Calculated properties

compound	symmetry	case	functional	remark	result	measured
V4AlC2P	P-6m2	(10-10) surface, ending in Al (out of V2Al) over 2 V (out of V2P) and 2 C	r2SCAN meta-GGA	-	work function 4.28 eV	-
BaSr3O4	Cmmm	electrons	HSE06 with spin–orbit coupling	-	Seebeck coefficient at 900 K (doping 1e+18 per cm³) -652 μV/K; Seebeck coefficient at 900 K (doping 1e+19 per cm³) -454 μV/K; Seebeck coefficient at 900 K (doping 1e+20 per cm³) -263 μV/K; Seebeck coefficient at 900 K (doping 1e+21 per cm³) -102 μV/K	-
Y2Sn3Sb	No. 38	-	r²SCAN+rVV10	-	net magnetic moment 0.00 μB per atom	-
YSc2GaN4	No. 6	same cell size and shape as YIn2GaN4	DFT (PBEsol)	without LO-TO splitting	highest zone-center phonon frequency 598 cm⁻¹	-
Y3MgIr2PtZn2	No. 38	-	r2SCAN meta-GGA	-	elastic constant (C11) 140 GPa; elastic constant (C12) 97.8 GPa; elastic constant (C13) 97.4 GPa; elastic constant (C22) 153 GPa; elastic constant (C23) 76.6 GPa; elastic constant (C33) 156 GPa	-
SrMgPt2Al2	No. 164	-	r2SCAN meta-GGA	-	colour CIELAB (L*) 84; colour CIELAB (a*) -12; colour CIELAB (b*) 26; colour CIELAB (C*) 29	-
sperrylite (PtAs2)	-	tellurium replacing arsenic, in the growth limit that most favours this defect	r²SCAN with HSE06 band edges	further charges may be stable	formation energy with Fermi level in mid gap 0.42 eV	-
Rb3K2InCl6	C2/m	-	r²SCAN with spin–orbit coupling	-	valence spin splitting 0.00 meV; valence spin splitting coefficient α 0.00 eV Å; conduction spin splitting 0.00 meV; conduction spin splitting coefficient α 0.00 eV Å	-
ordered Ga0.4Al0.6N	No. 139	at 6 gigapascals	r2SCAN meta-GGA	-	computed smallest direct gap 3.708 eV	Ga0.4Al0.6N (alloy, wurtzite, P63mc): band gap 4.72 eV (film, 295 K, optical transmission)
AlPS2Se2	No. 5	-	vdW-DF-C09	doubtful: it includes the strain energy of another functional's geometry	formation energy -0.57 eV per atom	-
I-42d AgGaTe2 (101) grown on Fm-3m HfO2 (111)	-	-	r²SCAN+rVV10	-	work of separation 0.401 J/m²; shortest distance across 1.84 Å; interface dipole 0.837 eV	-
scheelite-type YVO4	No. 88	zirconium replacing yttrium	HSE06 hybrid DFT	further charges may be stable	transition level above valence band (+1/0) 3.08 eV; transition level below conduction band (+1/0) 1.32 eV	-
(111) AlCr5Se8 surface	No. 216	half a layer of Cr termination above Al, from the bulk band edges	r2SCAN meta-GGA	-	surface electron affinity 4.53 eV	-
ordered MgSe0.2S0.8	No. 139	selenium self-interstitial	r²SCAN with HSE06 band edges	-	transition level above valence band (+2/+1) 0.42 eV; transition level below conduction band (+2/+1) 3.10 eV; transition level above valence band (+1/0) 0.99 eV; transition level below conduction band (+1/0) 2.52 eV	-
La2Au6Al3	No. 167	-	r2SCAN meta-GGA	-	volume 20.2 Å³ per atom	-
BiAsSe3	No. 11	-	HSE06 hybrid DFT	-	computed band gap 0.74 eV	-
Rb2CuTaS4	No. 70	-	r2SCAN meta-GGA	-	shear modulus 10 GPa; Young's modulus 26 GPa	-
Ba2Pt3AuGe4	P-4m2	-	r2SCAN meta-GGA	-	width of hyperbolic range 0.00 eV; mean interband ε2 from 800 to 2500 nm 32	-
YRuSi2	No. 11	-	r2SCAN meta-GGA	-	mean Bader charge (Y) 1.69 e; mean Bader charge (Ru) -1.46 e; mean Bader charge (Si) -0.12 e	-
Na2MnSiSe4	P-4	+0.5% biaxial strain in the (100) plane	PBEsol+DMFT	-	largest lasting moment of a d shell in the paramagnet 4.757 μB; largest instantaneous moment of a d shell 4.783 μB	-
Ca6AlPbO2	No. 225	-	MACE-MPA-0 (machine-learned potential)	-	formation energy -1.47 eV per atom	-
Pnma BeAl2O4 (100) grown on Cmc21 SrBi2Ta2O9 (110)	-	-	r²SCAN+rVV10	-	work of separation 1.99 J/m²; shortest distance across 1.75 Å; interface dipole 0.216 eV	-
YHfPt4Si2	No. 187	-	PET-OMat-S (machine-learned potential)	-	lowest optical phonon at the zone centre (negative if imaginary) 67.78 cm⁻¹	-
MoSeS	No. 164	selenium vacancy, in the growth limit that most favours this defect	r²SCAN+rVV10 with HSE06 band edges	-	formation energy with Fermi level in mid gap 1.67 eV	-